We ran r2SCAN on KRuO4 (potassium perruthenate) (space group I4_1/a) and found that its enthalpy of formation is -1.23 eV/atom.

When R32 Ni3Se2(01-12) on Pca21 HfO2(110) is calculated with r2SCAN+rVV10 with HSE06 band edges (remark: this method failed a lab check: a barrier's change between two metals on one substrate), the ΦBn is 3.29 eV and the ΦBp is 2.75 eV.

We ran r2SCAN on CoRh4ZnGa2 (space group P4/mmm) and found that its Drude plasma energy ħΩ_p is 4.32 eV, its rms Fermi velocity ⟨v_F²⟩^(1/2) is 5.43 ×10⁵ m/s, its bulk resistivity × electron mean free path is 18.4 ×10⁻¹⁶ Ω m², its smallest principal plasma frequency is 4.10 eV, its ħω_p (max) is 4.42 eV and its ρλ product along the best axis is 17.1 ×10⁻¹⁶ Ω m².

As measured, SbOCl (P21/c) has a volume of 22.66 Å³/atom (diffraction). When SbOCl (antimony oxychloride) (space group P4/nmm) is calculated with rev-vdW-DF2, the mean atomic volume is 17.8 Å³/atom.

We ran r2SCAN on the (110) surface of Ti2IrB2 (space group Pnnm) and found that its surface formation energy is 2.93 J/m^2.

We ran r2SCAN+U on BaMn(AsO4)2 (space group C2/m) and found that its elastic stiffness C44 is 43.3 GPa, its elastic stiffness C55 is 42.6 GPa, its elastic stiffness C66 is 45.7 GPa, its elastic stiffness C15 is -17.9 GPa, its elastic stiffness C25 is -15.8 GPa and its elastic stiffness C35 is -18.6 GPa.

We ran r2SCAN on Fe2TaIn (space group Fm-3m) and found that its interband contribution to ε2 at 3 eV is 23 and its interband contribution to ε2 at 5 eV is 8.8.

When Ga5As4Bi (space group Imm2) is calculated with PET-OMat-S (machine-learned potential), the lowest optical-branch frequency at the BZ center (negative for an imaginary mode) is 41.20 1/cm.